DFT results

Ta₂NbAu₆ (R3̄m)
functional: BEEF-vdW
mean atomic volume: 17.8 Å³ per atom

Pd6Ag3Ga (P21/m)
functional: r2SCAN
density of electronic states at εF: 0.44 per eV per atom

SrAl₂S₄ (Fddd)
functional: r2SCAN
phonon free energy Fph(50 K): 46 meV per atom
phonon free energy Fph(100 K): 44 meV per atom
phonon free energy Fph(200 K): 30 meV per atom
phonon free energy Fph(298 K): 7 meV per atom
phonon free energy Fph(600 K): -104 meV per atom
phonon free energy Fph(1000 K): -309 meV per atom

wurtzite InAs
functional: rMS-RPBEl
mean atomic volume: 29.2 Å³ per atom
observed: InAs (F-43m): volume = 27.79 Å³/atom (diffraction)

Ti3SnN (Cmcm)
functional: PBEsol
frequency of the lowest Γ-point optical mode (negative values denote imaginary frequencies): 99.35 cm⁻¹

Fd3̄m La₂Zr₂O₇ (110)/Fd3̄m MgSc₂S₄ (110)
functional: r2SCAN+rVV10
work of separation W_sep: 1.38 J/m2
d_min (film–substrate): 1.97 Å
interfacial dipole energy: -1.48 eV

amorphous 33.1Lu₂O₃·62.1ZrO₂·4.8Ta₂O₅
functional: r2SCAN+rVV10
remark: a learned potential made the glass
density d: 7.38 g cm⁻³

Hg₀.₀₆₂₅Zn₀.₉₃₇₅S₀.₈₇₅Se₀.₁₂₅/HgₓZn₁₋ₓS (x = 0.125) heterojunction, coherently strained to (001)-oriented ZnS
functional: HSE06+SOC
conduction band offset (Hg₀.₁₂₅Zn₀.₈₇₅S relative to Hg₀.₀₆₂₅Zn₀.₉₃₇₅S₀.₈₇₅Se₀.₁₂₅): -0.170 eV
valence band offset (Hg₀.₀₆₂₅Zn₀.₉₃₇₅S₀.₈₇₅Se₀.₁₂₅ relative to Hg₀.₁₂₅Zn₀.₈₇₅S): 0.084 eV
theoretical band gap of Hg₀.₀₆₂₅Zn₀.₉₃₇₅S₀.₈₇₅Se₀.₁₂₅: 2.851 eV
theoretical band gap of Hg₀.₁₂₅Zn₀.₈₇₅S: 2.765 eV

CsYCo2Br8 (C2/m)
functional: HSE06
theoretical minimum vertical gap between the valence and conduction bands: 3.78 eV

Ba₂HfVO₆ (I4/mmm)
functional: r2SCAN+U shifted to the HSE06 gap
ordinary refractive index at 589 nm: 2.18
refractive index along the c axis at 589 nm: 2.30

Pb₂CdI₆ (P3̄1m), 300 K
functional: r2SCAN+rVV10
frequency at 50% cumulative lattice thermal conductivity: 18 cm⁻¹
frequency at 90% cumulative lattice thermal conductivity: 42 cm⁻¹

EuAuIn (Pnma)
functional: r2SCAN
ρλ figure of merit along the worst transport axis: 34.3 ×10⁻¹⁶ Ω m²

Ca₃Fe₆Sn₂O₁₆ (Pm)
functional: r2SCAN+U
bulk modulus B: 155 GPa

La₂IrZn₂ (C2/m)
functional: r2SCAN
ρλ figure of merit along the worst transport axis: 27.5 ×10⁻¹⁶ Ω m²

Rb₄Ga₄Ge₁₉ (P4̄3n), (110)-oriented surface
functional: r2SCAN
E_surf: 0.91 J/m2

AgAu₃In (P2₁/m)
functional: r2SCAN
ε″ (interband, 3 eV): 6.7
ε″ (interband, 5 eV): 4.1

Cu₂ScInO₄ (P3̄m1), nitrogen atom occupying an oxygen lattice site, Wyckoff 2d, x = 1/3, y = 2/3, z = 0.41
functional: r2SCAN with HSE06 band edges
remark: further charges may be stable
full width at half maximum of the emission band at 300 K for electron capture at charge 0: 0.40 eV

Y₅Zn₂Sb (I4/mcm)
functional: r2SCAN
reflectivity for light of wavelength 450 nm: 36 %
reflectivity for light of wavelength 550 nm: 47 %
reflectivity for light of wavelength 633 nm: 50 %
reflectivity for light of wavelength 650 nm: 51 %

FeNi₁₂Si₃ (P4/mmm)
functional: r2SCAN
magnetization: 0.45 T
spin polarization P at the Fermi energy: -55 %

MgGeAs2 (I-42d), Ge on As's site, in the growth that favours it most
functional: r2SCAN with HSE06 band edges
E_form at the VBM (q = +2): 2.07 eV
E_form at the VBM (q = +1): 1.60 eV
E_form at the VBM (q = 0): 1.46 eV
E_form at the VBM (q = -1): 2.09 eV

Zr₆RhPt (R3̄)
functional: r2SCAN
electric field gradient (EFG) Vzz at zirconium nuclei: 15.1 ×10²¹ V/m²
asymmetry parameter η of the Zr EFG tensor: 0.11
modulus of the zirconium nuclear quadrupole coupling e²Qq/h: 64.3 MHz
highest Zr NQR frequency: 19.3 MHz
electric field gradient (EFG) Vzz at rhodium nuclei: -2.00 ×10²¹ V/m²
asymmetry parameter η of the Rh EFG tensor: 0.00

RaGdCuS₃ (Cmcm)
functional: r2SCAN
max. atomic-sphere spin moment ms: 6.95 μB
energy difference E_non-AM − EAM between the most stable non-altermagnetic and altermagnetic orders: -0.5 meV per magnetic atom

SnGe₂Si₃C₂ (Cm)
functional: r2SCAN
ρ_calc: 4.563 g cm⁻³
mean nearest-neighbour (NN) spacing: 2.162 Å
unit-cell edge length a: 7.300 Å
b-axis lattice constant: 7.170 Å
unit-cell parameter c: 10.97 Å
angle between the a and c axes of the conventional cell: 109.4 °

Im3̄m Nb (110)/Fm3̄m CaO (100), lattice match 2
functional: r2SCAN+rVV10
remark: this method failed a lab check: work of separation
work of separation W_sep: 1.11 J/m2

YCrAl₅ (P4/mmm)
functional: r2SCAN
electric field gradient (EFG) Vzz at yttrium nuclei: -3.25 ×10²¹ V/m²
asymmetry parameter η of the Y EFG tensor: 0.00
electric field gradient (EFG) Vzz at chromium nuclei: -1.32 ×10²¹ V/m²
asymmetry parameter η of the Cr EFG tensor: 0.00
modulus of the chromium nuclear quadrupole coupling e²Qq/h: 4.77 MHz
highest Cr NQR frequency: 2.39 MHz

Ba₂MnCrO₆ (C2/m)
functional: r2SCAN+U
per-atom electron population of the occupied Ba(5p) states: 5.9
centroid of the occupied Ba 5p PDOS (E_VBM = 0): -11.19 eV
per-atom electron population of the occupied Mn(3d) states: 4.8
centroid of the occupied Mn 3d PDOS (E_VBM = 0): -4.09 eV
per-atom electron population of the occupied Cr(3d) states: 4.0
centroid of the occupied Cr 3d PDOS (E_VBM = 0): -3.21 eV

C₂₆H₂₄CuF₂N₄O₈ (P1̄)
functional: r2SCAN+rVV10
first-neighbor distance r(C–C): 1.38 Å
dNN(Cu–O): 1.94 Å

Cs₂ScRe(CN)₆ (Fm3̄m), (410)-oriented surface
functional: r2SCAN+rVV10
remark: perhaps lowered by a distortion
E_surf: 0.73 J/m2

In₄AsP₃ (P4̄3m), 2p3/2 core orbital of phosphorus
functional: HSE06
binding energy below the valence band edge: 127.79 eV

CdₓGe₁₋ₓTe (x = 0.857) (F4̄3m), random substitutional alloy
functional: r2SCAN+rVV10
avg. NN spacing (Cd–Te): 2.83 Å
avg. NN spacing (Ge–Te): 2.89 Å

NaSi₃As₃ (Pbam)
functional: r2SCAN
hole effective mass along b: 0.64 mₑ
mh* along c: 2.3 mₑ
effective mass of holes in the a direction: 4.2 mₑ

Mg₄PdGa (F4̄3m)
functional: r2SCAN
ρ_calc: 3.95 g cm⁻³
formation energy ΔEcp relative to the most competing phases: 17 meV per atom
E_coh: 2.64 eV per atom
electronic DOS g(EF): 0.30 per eV per atom